r²SCAN+U gives trigonal Cl6CsPuSn (space group P312) an electric field gradient V_zz at Cs of -1.89 ×10²¹ V/m², an asymmetry parameter η of the Cs EFG tensor of 0.69, a magnitude of C_Q(Cs) of 0.157 MHz, a max. NQR freq. (Cs) of 0.032 MHz, an electric field gradient V_zz at Sn of 1.16 ×10²¹ V/m² and an asymmetry parameter η of the Sn EFG tensor of 0.13. HSE06+D3 gives sanmartinite (zinc tungsten oxide) a unit cell dimension a of 4.659 Å, a b of 5.688 Å, a length of lattice vector c of 4.887 Å and a beta of 90.58 degrees. Experimentally, it has a = 4.699, b = 5.729, c = 4.937 Å (single crystal, 293 K, single-crystal X-ray diffraction, on the paper's own axes). DFT (r2SCAN) gives tetragonal MgZn2Zr3 (space group P4/mmm) an E_form of -0.17 eV atom⁻¹. DFT (r2SCAN) gives hexagonal NiSc6Sn2 (space group P-62m) a bulk elastic modulus of 77 GPa. r²SCAN+U predicts that tetragonal CuFeMg14O16 (space group P4/mmm) has a Cu 3d orbital occupancy per atom of 9.5, an occupied Cu 3d band centre relative to E_F of -2.02 eV, a Fe 3d orbital occupancy per atom of 6.0, an occupied Fe 3d band centre relative to E_F of -5.15 eV, an O 2p orbital occupancy per atom of 5.5 and an occupied O 2p band centre relative to E_F of -4.19 eV. DFT (r2SCAN) predicts that orthorhombic CaIn2Ni (space group Cmcm) has a real permittivity ε′ at 633 nm of 2.1 and an ε_2 at 633 nm of 18. DFT (r2SCAN) gives rhombohedral Ga3In3Mg (space group R-3) a ħω_p of 7.31 eV, a root mean square (RMS) electron velocity on the Fermi surface of 10.8 ×10⁵ m/s, a ρ·λ of 10.6 ×10⁻¹⁶ Ω m², a minimum unscreened plasma frequency of 6.50 eV, a largest principal plasma frequency of 7.68 eV and a ρλ product along the best axis of 9.88 ×10⁻¹⁶ Ω m². r²SCAN with HSE06 band edges gives a Cl-on-O substitution in orthorhombic AlLa3O6 (space group Cmc21) (on the 4a site, fractional coordinates 0, 0.45, 0.69) (remark: further charges may be stable) a 300 K emission peak width (FWHM) for capture of a VBM hole by the -1 charge state of 0.65 eV. r²SCAN+rVV10 gives triclinic As2CaFe4O24S4 (space group P1) a bulk elastic modulus of 59 GPa. HSE06 with r²SCAN's spin-orbit shift predicts that 1L-MgBr2/1L-MoSeTe has a calculated band gap E_g of MoSeTe of 1.59 eV and a calculated band gap E_g of MgBr2 of 5.90 eV. DFT (r2SCAN) gives orthorhombic Ba4Ga3Ge (space group Pmm2) a stiffness coefficient c44 of 14.4 GPa, a stiffness coefficient c55 of 12.3 GPa and a stiffness coefficient c66 of 25.2 GPa. r²SCAN+rVV10 predicts that orthorhombic Ru2SnTe (space group Pmn21) has a bulk elastic modulus of 155 GPa. r²SCAN+rVV10 gives the (40-1) surface of As2TeS2 (space group C2/m) an E_surf of 0.27 J/m^2. r²SCAN with HSE06 band edges predicts that the ScIn3/Ge(111) metal-semiconductor junction (remark: this method failed its lab check) has an electron injection barrier of 0.60 eV and a hole injection barrier of 0.05 eV. r²SCAN+rVV10 gives Na2AlIO6 (space group R3) an E_form of -1.72 eV atom⁻¹. r²SCAN+rVV10 predicts that Fr2US3 (space group C2/m) has a conduction-band effective mass of 16.00 mₑ. DFT (r2SCAN) predicts that monoclinic La2O7SrTe (space group P21/c) has a CB effective mass m_e* at 3° from the a* direction of 0.92 mₑ and an effective electron mass m*_e (⊥ to that direction) of 0.64 mₑ. r²SCAN+rVV10 with HSE06 band edges gives a Sb vacancy defect in monoclinic KSb (space group P21/c) (site multiplicity 4, Wyckoff letter e, coordinates 0.32 0.6 0.29) (remark: further charges may be stable) a 300 K emission peak width (FWHM) for capture of a VBM hole by the -1 charge state of 0.24 eV. r²SCAN+rVV10 shifted to the HSE06 gap predicts that triclinic Ag2BaBr8Ru (space group P-1) has a calculated E_onset − E_g of 0.13 eV, a photon energy hν at the 10 per micron onset of direct absorption of 1.24 eV, an α_direct at λ = 589 nm of 9.2 per μm and a η_max of an ideal 0.5 μm thick solar cell (direct transitions only) of 28.1 %. r²SCAN with HSE06 band edges gives a C-on-O substitution in orthorhombic Ge2N2O (space group Cmc21) (remark: further charges may be stable) a N_unpaired (q = +4) of 0.00, a N_unpaired (q = +3) of 1, a N_unpaired (q = +2) of 0.00, a N_unpaired (q = 0) of 0.00 and a N_unpaired (q = -1) of 1. r²SCAN+rVV10 predicts that orthorhombic CdLi2Se2 (space group Pmn21) has an atomic volume of 22.3 Å³ per atom. DFT (r2SCAN) predicts that trigonal Cu8HfMg3 (space group P3m1) has an interband contribution to ε_2 at 3 eV of 8.6 and an interband contribution to ε_2 at 5 eV of 6.2. DFT (r2SCAN) gives Mg10Zn3Ga3 (space group P-62m) an electric field gradient V_zz at Zn of 2.34 ×10²¹ V/m², an asymmetry parameter η of the Zn EFG tensor of 0.14, a magnitude of C_Q(Zn) of 6.90 MHz, a max. NQR freq. (Zn) of 2.06 MHz, an electric field gradient V_zz at Ga of 5.93 ×10²¹ V/m² and an asymmetry parameter η of the Ga EFG tensor of 0.58. r²SCAN+U+rVV10 predicts that CuFeI4 (space group I-4) has an average Cu Bader charge of 0.42 e, an average Fe Bader charge of 1.11 e and an average I Bader charge of -0.38 e. r²SCAN+rVV10 predicts that trigonal Br2Gd2Pb (space group P-3m1) has a minimum gadolinium–bromine bond distance d_min of 3.00 Å and a minimum lead–gadolinium bond distance d_min of 3.07 Å. DFT (r2SCAN) gives the Al–Zn complex (Al_{Sn}–Zn_{Sn}) in tetragonal rutile tin(IV) oxide (remark: the host may rearrange around Al_Sn–Zn_Sn(-1)) an E_b for (Al_{Sn}-Zn_{Sn})^{-1} formed from Al_{Sn}^{-1} + Zn_{Sn}^{0} (positive if bound) of 0.36 eV. r²SCAN+SOC gives conduction-band electrons in trigonal Hf2O9Sr3Ti (space group P-3m1) a (PF/τ)_max (300 K, abs(S) ≥ 100 μV/K) of 21 ×10¹⁰ W/(m K² s). r²SCAN+rVV10 gives 1T'-tungsten(IV) telluride (space group P21/m) a ⟨V_Bader⟩(W) of 16.0 Å^3 and a ⟨V_Bader⟩(Te) of 31.5 Å^3. MACE-MPA-0 (machine-learned potential) gives ThRhP (space group F-43m) a lowest zone-center optical phonon frequency (negative if imaginary) of 66.80 1/cm. DFT (r2SCAN) predicts that tetragonal CrMo2Rh9 (space group P4/mmm) has a ħω_p of 4.94 eV, a root mean square (RMS) electron velocity on the Fermi surface of 4.23 ×10⁵ m/s, a ρ·λ of 9.50 ×10⁻¹⁶ Ω m², a minimum unscreened plasma frequency of 4.04 eV, a largest principal plasma frequency of 5.33 eV and a ρλ product along the best axis of 8.03 ×10⁻¹⁶ Ω m². r²SCAN+rVV10 gives monoclinic Br8NaPaTl2 (space group P2/m) an atomic volume of 36.9 Å³ per atom. DFT (r2SCAN) gives Ta at a substitutional site in 2H-metallic silver (1-in-36 replacement) a substitutional energy of 2.37 eV.